Computed values

| Compound | Space group | System | Theory | Atomic volume [Å³ per atom] | lab value |
|---|---|---|---|---|---|
| ordered Al<sub>0.5</sub>In<sub>0.5</sub>N | P3m1 | - | LDA | 12.5 | - |
| AgCdAsO4 | Fdd2 | - | r²SCAN | 13.6 | - |
| Nb<sub>4</sub>TaTi<sub>2</sub> | R-3m | - | r²SCAN | 17.8 | - |
| Al<sub>2</sub>InO<sub>6</sub>Sc | P-3m1 | at 12 GPa | GGA-PBEsol | 10.1 | - |
| CrCu<sub>2</sub>S<sub>4</sub> | P-42m | +1% biaxial strain in the (001) plane | rVV10 | 20.8 | - |
| BiBr<sub>6</sub>Na<sub>2</sub>Tl | R3 | - | PET-OMat-S (machine-learned potential) | 35.7 | - |
| Ba<sub>2</sub>NiO<sub>6</sub>Pt | P-3m1 | - | r2SCAN+U | 14.3 | - |
| NbNi<sub>4</sub> | I4/m | - | SevenNet-0 (machine-learned potential) | 12.0 | - |
| Ta3Nb3Pt2 | R32 | 1 + 1 superlattice | GGA-PBEsol | 16.9 | - |
| SeSn | P-6m2 | - | LDA | 25.2 | SeSn (Fm-3m): volume 27.27 Å³/atom (diffraction) |
| As<sub>4</sub>CdGeIn<sub>2</sub> | I-42m | - | LDA | 26.0 | - |
| Li<sub>4</sub>S<sub>6</sub>SiSn | P1 | - | r²SCAN | 20.7 | - |
| Mg<sub>2</sub>Sb<sub>2</sub>Sr | P-3m1 | - | r²SCAN | 30.4 | volume 29.96 Å³/atom (diffraction) |
| GaScY | Pnma | - | r²SCAN | 24.0 | - |
| FS<sub>2</sub>TlZr | P2<sub>1</sub>/m | - | r²SCAN | 24.0 | - |
| ordered In<sub>0.6</sub>Ga<sub>0.4</sub>Sb | I-4m2 | - | r2SCAN+rVV10 | 32.1 | - |
| chalcopyrite CuGaS<sub>2</sub> | - | +1.5% biaxial strain in the (001) plane | PET-MAD-S 1.6 (machine-learned potential) | 18.8 | unstrained CuGaS2 (I-42d): volume 18.72 Å³/atom (diffraction) |
| zincblende CdSe | - | +2.25% uniaxial strain along [111] | GGA-PBEsol | 28.2 | unstrained CdSe (P63mc): volume 28.05 Å³/atom (diffraction) |
| BeHg<sub>4</sub>Se<sub>5</sub> | I-4 | - | r2SCAN+rVV10 | 26.0 | - |
| CrFe<sub>2</sub>V | Cmm2 | - | r²SCAN | 11.8 | - |
| KAs | P212121 | - | r²SCAN | 31.4 | volume 34.11 Å³/atom (diffraction) |
| AlB<sub>2</sub>GaTa<sub>4</sub> | P-6m2 | - | r²SCAN | 14.9 | - |
| Al<sub>5</sub>AuSi<sub>4</sub> | Cmcm | - | r²SCAN | 18.6 | - |
| ordered TaAs<sub>0.5</sub>P<sub>0.5</sub> | Imm2 | - | BLYP | 17.6 | - |